Simulation summary

At the DFT-r2SCAN level, KLaTe2 in R3m shows a theoretical minimum direct band gap of 2.528 eV. At the DFT (LDA) level, BaWS4 in I41/amd shows a theoretical minimum direct band gap of 1.287 eV. According to DFT-HSE06, In5P2N2Sb in C2 has a theoretical minimum direct band gap of 0.155 eV. According to DFT-HSE06, SrAlGaB2O7 in R3 (-1.5% biaxial strain in the (0001) plane) has a theoretical minimum direct band gap of 6.152 eV, an elastic strain energy of 3.720 meV atom⁻¹ and a half-trace of the in-plane stress tensor (compression negative) of -2.780 GPa. According to GW (G₀W₀@r²SCAN), AgAu2PSe4 in I222 (at 1.5 GPa) has a theoretical minimum direct band gap of 1.680 eV. In the lab, Mg2Si (Fm-3m) shows a smallest direct gap of 2.27 eV (antifluorite, E0 transition at k = 0, tentative assignment, electroreflectance). At the HSE12s level, Mg2Si in Fm-3m shows a theoretical minimum direct band gap of 2.545 eV. At the evGW0@PBEsol level, Sc2S2Te in Immm shows a theoretical minimum direct band gap of 2.664 eV. In experiments on Cu2ZnGeSe4 (I-4), the band gap is 1.38 eV (powder, diffuse reflectance). According to r²SCANh, Cu2ZnGeSe4 in Pmn21 has a theoretical minimum direct band gap of 0.834 eV. According to DD-r²SCANH, CTe2 in P42/mnm (external pressure of 2 GPa) has a theoretical minimum direct band gap of 0.951 eV. According to WC, half-Heusler TiPtGe has a theoretical minimum direct band gap of 1.787 eV. According to DFT-HSE06, LiCdInSe3 in Cm (under biaxial strain of +1.2% in the (001) plane) has a theoretical minimum direct band gap of 2.013 eV. At the GAM level, AcGaF6 in R-3m shows a theoretical minimum direct band gap of 6.351 eV.